First-principles data

At the r2SCAN meta-GGA level, Mg on Si's site next to interstitial O in β-Si3N4 (P63/m) (remark: the host may rearrange around Mg_Si–O_i(-4); Mg_Si–O_i(-4) may not be converged; Mg_Si–O_i can rearrange into a lower defect) shows a metastable E(3-/4-) - E_VBM of 2.45 eV.
At the r²SCAN with HSE06 band edges level, a V_N center in ordered In₀.₇₅Ga₀.₂₅N (Cm, No. 8) (site 2a at 0.43 0 0.1) (remark: further charges may be stable) shows an E(+/0) - E_VBM of 1.00 eV and an E_CBM - E(+/0) of 0.01 eV.
According to r2SCAN meta-GGA, Ru₃BaO₉ (P2₁/m, No. 11) has a ⟨q_Bader⟩(Ba) of 1.65 e, a ⟨q_Bader⟩(Ru) of 2.20 e and a ⟨q_Bader⟩(O) of -0.92 e.
At the r²SCAN+rVV10 shifted to the HSE06 gap level, MgBaSe₂ (Pnma, No. 62) shows a calculated absorption onset energy minus bandgap of 0.87 eV, a photon energy at which the direct absorption coefficient reaches 10 μm⁻¹ of 3.94 eV, a coefficient of direct absorption for 589 nm light of 0.00 per μm and an ideal solar conversion efficiency of a 0.5 micron thick PV cell without phonon-assisted absorption of 2.9 %.
According to r2SCAN meta-GGA, PdRuLa₄ (C2/c, No. 15) has a DOS at EF of 0.90 per eV per atom.
According to r2SCAN meta-GGA, Pt₂MoV (P4/mmm, No. 123) has an optical absorption per unit volume of a small spherical particle in water between 400 and 700 nm of 8.4 μm²/μm³ and an optical absorption per unit volume of a small spherical particle in water between 700 and 1350 nm of 3.2 μm²/μm³.
At the r²SCAN+rVV10 level, AsTe2 (P21/c) (temperature: 300) shows a max. principal κL (300 K, BTE, r2SCAN) of 1.13 W m-1 K-1, an average LTC at 300 K excluding isotope scattering, from r2SCAN Boltzmann transport calculations of 0.86 W m-1 K-1, a 4ph scattering rate Γ_4ph normalised by the total rate for heat-carrying modes at 300 K (BTE with r2SCAN force constants) of 15.2 %, a phonon MFP at 50% of cumulative κL at 300 K from the Boltzmann transport equation with r2SCAN of 13.8 nm, a lattice thermal conductivity κa at 300 K from r2SCAN BTE calculations of 1.12 W m-1 K-1 and a b-axis κl at T = 300 K obtained by solving the BTE with the r²SCAN functional of 0.95 W m-1 K-1.
According to CHGNet 0.3.0 (machine-learned potential), cubic Ni₄N (+1.2% biaxial strain in the (001) plane) has a softest optical mode frequency at q = 0 (negative if unstable) of -137.8 cm⁻¹.
According to HSE06 hybrid DFT, Pb4GeS3Se2 (I4mm) has a calculated lowest direct band-gap energy E_dir of 1.017 eV.
At the rSCAN level, Al₂Pd₄La (I4/mmm, No. 139) (remark: doubtful: it includes the strain energy of another functional's geometry) shows a formation enthalpy of -0.88 eV per atom.
According to r2SCAN meta-GGA, Sc₈MgS₄ (I4/m, No. 87) has an ε″ (interband, 0.5 eV) of 48, an ε″ (interband, 0.75 eV) of 46, an ε″ (interband, 1 eV) of 33, an ε″ (interband, 1.25 eV) of 17, an ε″ (interband, 1.5 eV) of 14 and an ε″ (interband, 2 eV) of 12.
At the r²SCAN+SOC level, a neutral Zr vacancy (site 2 of 3) in Zr10Ga6C (P-31m) (34-atom cell) shows a DOS near EF (about ±0.4 eV) of 0.763 states/eV per atom.
Measurements on Li3ScB2O6 (P21/c) find a volume of 9.69 Å³/atom (293 K, diffraction). According to r2SCAN meta-GGA, Li₃ScB₂O₆ (P2₁/c, No. 14) has a volume of 9.6 Å³ per atom.
At the DFT (PBEsol) level, Pb₂RhRuBa₂ (P4̄m2, No. 115) shows a crystal density of 8.627 g cm⁻³, an avg. NN distance rNN of 2.937 Å, an a-axis lattice constant of 4.687 Å, a c-axis lattice parameter of 7.825 Å and an average Pb-site bond length (4 nearest neighbors) of 2.739 Å.
At the BEEF-vdW level, Cu₄MnS₅ (I4̄, No. 82) (-1% biaxial strain in the (001) plane) (remark: doubtful: the smearing may have much effect on the result) shows a net spin moment of 0.11 μB/atom.
At the r²SCAN+rVV10 level, Bi₂SnIn (P4/mmm, No. 123) shows a real part ε1 of the complex permittivity for 633 nm light of -28 and an imaginary part of the relative permittivity at 633 nm of 25.
According to r2SCAN meta-GGA, Y3RhGe2 (Pnma) has a net spin moment of 0.06 μB/atom.
According to r2SCAN meta-GGA, PdAgF₅ (Immm, No. 71) has a CIELAB lightness L* of 67, a color coordinate a* of -2, a b* coordinate in CIELAB colour space of -1 and a C* (CIELAB color) of 2.
According to r²SCAN+U+rVV10, CoCs₃Cl₇ (P2₁/c, No. 14) has a formation enthalpy of -1.53 eV per atom.
At the r2SCAN meta-GGA level, Pd₄Ni₂P₃ (Amm2, No. 38) shows a rigidity modulus of 27.8 GPa, a Young's modulus of 78.8 GPa, a Poisson coefficient of 0.42, a crystal density of 8.87 g cm⁻³, a bulk modulus (K) of 154 GPa and an A^U of 2.2.
According to GLLB-SC, B8 BeSe has an average electron effective mass of 0.39 mₑ.
At the r2SCAN meta-GGA level, PtPdMg₄Si₂ (P6̄m2, No. 187) shows a free-carrier plasma energy without interband screening of 4.75 eV, a lowest principal unscreened plasma frequency of 2.32 eV, a lowest plasmon energy of 15.31 eV, a solar energy absorption of an opaque layer of 49 %, a visible transmittance T_vis at a film thickness of 10 nm of 26 % and a width of the hyperbolic region of 0.29 eV.
At the HSE06 hybrid DFT level, Cu3Au-type InPt₃ (+2.25% uniaxial strain along [111], other dimensions held) shows a DOS near EF (about ±0.2 eV) of 0.603 states/eV per atom, an average electron speed at the Fermi level of 4.898 10⁵ m/s, an energy difference ΔE with respect to the unstrained lattice of 7.731 meV atom⁻¹ and a uniaxial stress (tension positive) of 6.742 GPa.
At the r2SCAN meta-GGA level, K₂RuO₆H₆ (P1̄, No. 2) shows an energy above the ground-state hull of 5 meV atom⁻¹, a cohesion energy of 3.88 eV per atom and a crystal density of 3.12 g cm⁻³.